When Na$_4$O$_{12}$I$_3$Br (R3, rhombohedral) is calculated with HSE03, the theoretical electronic band gap is 4.95 eV.
When SiZrO$_4$ (P$\bar{4}$m2, tetragonal) (at a pressure of 3 GPa) is calculated with r2SCAN meta-GGA, the theoretical lowest direct bandgap is 3.019 eV.
When BaZnF$_4$ (barium zinc fluoride) (Cmc2$_1$, orthorhombic) is calculated with DD-r²SCANH with spin-orbit coupling, the excess of the smallest direct bandgap over the fundamental bandgap at the DD-r2SCANH level is 0.00 eV.
We ran r²SCAN+rVV10 on SrTa$_2$Cl$_{12}$ (I$\bar{4}$2d, tetragonal) and found that its atomic volume is 27.4 Å³/atom.
We ran r2SCAN meta-GGA on U$_2$Ru$_3$Pt$_3$ (R$\bar{3}$m, rhombohedral) and found that its theoretical electronic band gap is 0.00 eV.
We ran r2SCAN meta-GGA on Cs2Zn(N3)4 (Pca21) and found that its magnetization M is 0.00 μ_B/atom.
We ran PET-OMAD-S (machine-learned potential) on Ti$_2$RuAl (P4/mmm, tetragonal) and found that its atomic volume is 14.9 Å³/atom.
We ran DFT-LDA on Rb$_4$B$_4$Se$_9$S$_3$ (P1, triclinic) and found that its hole effective mass m$_h$* harmonically averaged over directions is 0.954 m0 and its RbBSe$_3$–RbBS$_3$ mixing energy (P21/c endmembers as reference) is 1.371 meV atom⁻¹.
We ran r2SCAN meta-GGA on Fe3Pt (R-3m) and found that its ρ is 11.52 g cm⁻³, its cohesive energy is 5.07 eV per atom and its Fermi-level density of states is 0.51 per eV per atom.
We ran GGA-PBE on NbMo$_4$Si$_3$ (C2/m, monoclinic) and found that its E$_f$ is -0.46 eV per atom.
We ran isotropic Eliashberg theory in PBEsol on LaBN (Cmcm) and found that its T$_c$ (isotropic Migdal–Eliashberg) is 5.4 K.
We ran GGA-PBEsol on Ga$_2$AlAs$_3$ (I$\bar{4}$m2, tetragonal) and found that its bulk modulus B is 70 GPa.
When Mg$_2$ZnP$_2$ (P3m1, trigonal) is calculated with LAK, the ρ is 3.16 g cm⁻³.
We ran DD-r²SCANH with spin-orbit coupling on BaSi$_2$S$_5$ (Fd$\bar{3}$m, cubic) and found that its theoretical electronic band gap is 4.57 eV.
We ran GGA-PBEsol on the (111) surface of Cs2SnI6 (Fm-3m) (20.0 Å film) and found that its surface EA is 5.46 eV.
We ran GGA-PBEsol on TiSiC$_2$ (R3m, rhombohedral) (ε$_{biax}$ = -0.75% in the (0001) plane) and found that its single-crystal elastic constant C33 is 386.6 GPa, its single-crystal elastic constant C44 is 16.41 GPa, its strain energy per atom is 1.770 meV atom⁻¹, its average in-plane stress (σ$_{xx}$ + σ$_{yy}$)/2 (tensile > 0) is -3.147 GPa and its Poisson's ratio (Hill) is 0.365.
When triclinic copper(II) tungstate (P$\bar{1}$, triclinic) is calculated with r²SCAN+rVV10, the ρ is 7.89 g cm⁻³, the energy above the lowest-energy combination of other phases is -13 meV atom⁻¹ and the cohesive energy is 5.82 eV per atom. When it is measured, the density is 7.5 g/cm³ (298 K).
When gamma′-gallium(II) selenide (R$\bar{3}$m, rhombohedral) is calculated with r²SCAN+rVV10, the m*$_{DOS}$,e is 0.15 m0, the lightest principal electron mass is 0.15 m0, the effective electron mass m$_n$* in the direction of largest mass is 0.17 m0, the CB to CB+1 separation ΔE at the CBM k-point is 1.29 eV, the valence-band DOS effective mass is 0.68 m0 and the smallest principal effective mass of holes is 0.14 m0. In experiments on GaSe (hexagonal, P63/mmc), the electron mass is 1.6 m_e (along c). In experiments on GaSe (phase not stated), the hole mass is 0.5 m_e (density-of-states, approximate value, p-type, Hall constant).
When Mn$_2$SSe (R$\bar{3}$m, rhombohedral) (ε$_{biax}$ = +4.5% in the (0001) plane) is calculated with GGA-PBEsol, the lowest zone-centre optic mode frequency (negative when imaginary) is 83.97 cm⁻¹.
When LaCu$_4$Mn$_3$O$_{12}$ (R$\bar{3}$, rhombohedral) is calculated with GGA-PBE, the magnetization M is 0.29 μ_B/atom.
When RuCoSi$_2$ (P4/mmm, tetragonal) is calculated with PET-OMAD-S (machine-learned potential), the atomic volume is 11.4 Å³/atom.
When Li$_3$Ga$_2$ (R$\bar{3}$m, rhombohedral) is calculated with SevenNet-0 (machine-learned potential), the atomic volume is 15.2 Å³/atom. Experiment gives it a volume of 15.30 Å³/atom (diffraction).
We ran PET-OMat-S (machine-learned potential) on Ta$_3$Ag (Pm$\bar{3}$m, cubic) and found that its E$_f$ is 0.27 eV per atom.
When Ag$_6$GaO$_2$ (P$\bar{3}$m1, trigonal) (spin polarization neglected) is calculated with r2SCAN meta-GGA, the ρ is 9.23 g cm⁻³, the cohesive energy is 3.47 eV per atom and the Fermi-level density of states is 0.174 per eV per atom.